Simulation summary

| formula | symmetry | system | theory | remark | result | experiment |
|---|---|---|---|---|---|---|
| CrB-type VB | - | - | DFT (r2SCAN) | - | shear modulus μ 247 GPa; tensile modulus 577 GPa | - |
| Y₂SrSe₃ | Immm | - | r2SCAN+rVV10 | - | imaginary part of the interband dielectric function at 0.5 eV 5.0; imaginary part of the interband dielectric function at 0.75 eV 19; imaginary part of the interband dielectric function at 1 eV 6.6; imaginary part of the interband dielectric function at 1.25 eV 2.7; imaginary part of the interband dielectric function at 1.5 eV 1.6; imaginary part of the interband dielectric function at 2 eV 1.1 | - |
| LiSi₂N₃ | Cmc2₁ | N-on-Si antisite | r2SCAN with HSE06 band edges | - | transition level ε(+/0) measured from the VBM 1.78 eV; transition level ε(+/0) measured down from the CBM 4.72 eV; transition level ε(0/-) measured from the VBM 2.11 eV; transition level ε(0/-) measured down from the CBM 4.39 eV; transition level ε(-/2-) measured from the VBM 3.91 eV; transition level ε(-/2-) measured down from the CBM 2.60 eV | - |
| UAl3 | Pm-3m | - | DFT (r2SCAN) | - | enthalpy of formation -0.3 eV/atom | formation enthalpy = -105 kJ/mol (at 293 K, by solution calorimetry) |
| GaAuCa | P6̄m2 | - | DFT (r2SCAN) | - | Ga NQCC (absolute value) 48.3 MHz; highest Ga NQR frequency 24.2 MHz | - |
| SrHOI | P6₃mc | - | DFT (LDA) | - | enthalpy of formation -2.2 eV/atom | - |
| rutile TiO2 | P42/mnm | interstitial Ti | r2SCAN with HSE06 band edges | further charges may be stable | FWHM at 300 K of the luminescence from hole capture by a centre of charge +3 0.52 eV | - |
| Al₂SrS₄ | Cccm | - | DFT (r2SCAN) | - | maximum phonon frequency 527 1/cm; average phonon frequency ⟨ω⟩ 252 1/cm; Debye temperature from the mean phonon frequency 482 K; width of the largest phonon bandgap 20 1/cm; ZPE 46.8 meV atom⁻¹; specific heat c_v at 298 K 0.559 J/g·K | - |
| Sn₃Na₂Te₆ | C2/m | - | r2SCAN+rVV10 | - | reflectance at a wavelength of 450 nm 33 %; reflectance at a wavelength of 550 nm 32 %; reflectance at a wavelength of 633 nm 32 %; reflectance at a wavelength of 650 nm 32 % | - |
| Rh₃Te₂ | Cmcm | - | DFT (r2SCAN) | - | enthalpy of formation -0.3 eV/atom | - |
| amorphous Si–B–H (6 at.% Si, 60 at.% B and 34 at.% H, mass density 1.976 g cm⁻³) | - | - | r2SCAN with HSE06's shift | a learned potential made the glass; this method failed a lab check: refractive index | index of refraction (n) for 633 nm light 2.897 | - |
| NpAg₃I₂Br₆ | C2/m | - | r2SCAN+rVV10 | - | volume 31 Å3/atom | - |
| CoNi6Ga | P4/mmm | - | DFT-PBEsol | - | net spin moment 0.5 μB/atom | - |
| VZnCu₂S₄ | I4̄2m | - | hybrid DFT (HSE06) | - | largest single-site spin moment (m_max) 1.193 Bohr magnetons | - |
| ZnGeAs₂(100)/AlP(100) interface, coincidence cell 2 | - | - | r2SCAN+rVV10 | - | shortest interatomic distance across the interface 2.31 Å | - |
| Ir₂DySi₂ | P4/nmm | - | linear response in r2SCAN | - | electron-phonon coupling parameter λ_el-ph 0.61 | - |